Computed values

Compound	Symmetry	System	Method	Remark	Average volume per atom [Å³/atom]	measured
MnIrCuGa	F-43m	-	DFT (r2SCAN)	-	13.5	-
antifluorite potassium hexachlorostannate	-	-	DFT (r2SCAN)	-	27.8	volume 27.64 Å³/atom (diffraction)
Y4InC2S	P-6m2	-	DFT (r2SCAN)	-	21.2	-
Na2NpPuCl8	P2/m	-	r2SCAN+rVV10	-	28.2	-
FeSi-type RuGe	-	-	r2SCAN0	-	13.9	-
TiTa3Si2C6	P3m1	-	PET-OMAD-S (machine-learned potential)	-	12.6	-
Na2Pd6P	Fm-3m	-	DFT (r2SCAN)	-	16.4	-
cubic scandium nitride	-	(110)-plane biaxial strain: -1.5%	hybrid DFT (HSE06)	-	11.0	unstrained ScN (Fm-3m): volume 11.46 Å³/atom (diffraction)
CsCoNp2S4	Cmcm	-	DFT (r2SCAN)	-	25.3	-
LiMn3Cl8	C2/m	-	r2SCAN+rVV10	-	21.6	-
Mn5Ge3B	P63/mcm	-	DFT (r2SCAN)	-	12.4	-
RbNaTa2O6	P4/mmm	-	DFT (r2SCAN)	-	12.7	-
Ge2Te	C2/m	-	PET-OMat-S (machine-learned potential)	-	29.7	-
BaCaAg2Sn2	C2	-	MACE-MPA-0 (machine-learned potential)	-	28.2	-
Ni2Ge (dinickel germanide)	P63/mmc	(11-20)-plane biaxial strain: -1%	DFT (r2SCAN)	-	11.4	-
FeTi2Si2	P4/mbm	+1% biaxial strain in the (100) plane	DFT (r2SCAN)	doubtful	14.2	-
body-centered cubic silver	-	7.5 GPa	SCC-DFTB (tight binding)	-	18.1	Ag (Fm-3m) at ambient pressure: volume 16.87 Å³/atom (diffraction)
LiZnCdGaSe4	I-4	+2.25% biaxial strain in the (110) plane	DFT-PBEsol	-	24.7	-
SiGe	Amm2	-	DFT (LDA)	-	20.6	-
Mg4HgZnO6	P-3m1	-	DFT (LDA)	-	9.8	-
V3Mo2	Fmmm	-	DFT-PBEsol	-	13.8	-
Y2Rh4In3	Cmce	-	DFT (r2SCAN)	-	19.5	-
Lu2Cu2O5	Pna21	-	r2SCAN+U	-	12.5	volume 12.50 Å³/atom (diffraction)
Tl3NbSe4	I-43m	-	hybrid DFT (HSE06)	-	32.0	-
W5FeB18	P3m1	-	DFT (r2SCAN)	-	9.0	-
Pd3S8	R-3	-	DFT (r2SCAN)	-	18.3	-
Ti4VGa3	I4/mcm	-	DFT (r2SCAN)	-	15.8	-
YbPdAu4	F-43m	-	optB88-vdW	-	19.4	-
ScPt2Ga	P63/mmc	-	DFT (r2SCAN)	-	17.1	-
RbNdO2	R-3m	-	DFT-PBEsol	-	17.9	volume 18.70 Å³/atom (diffraction)
Ti12ZnIn3	P4/mmm	-	DFT (r2SCAN)	-	18.2	-
LuInO3	Pnma	-	DFT (r2SCAN)	-	12.6	-